Task: give the experimental result for NaSn4P3O12 (R3c, hexagonal axes, 120 atoms per cell, 293 K, diffraction).
Answer: volume of the conventional unit cell 1928 Å³, or 16.06 Å³ per atom

Task: give the experimental result for NbMnGe (hexagonal, P-62m, 9 atoms per cell).
Answer: volume of the conventional unit cell 134.5 Å³, or 14.95 Å³ per atom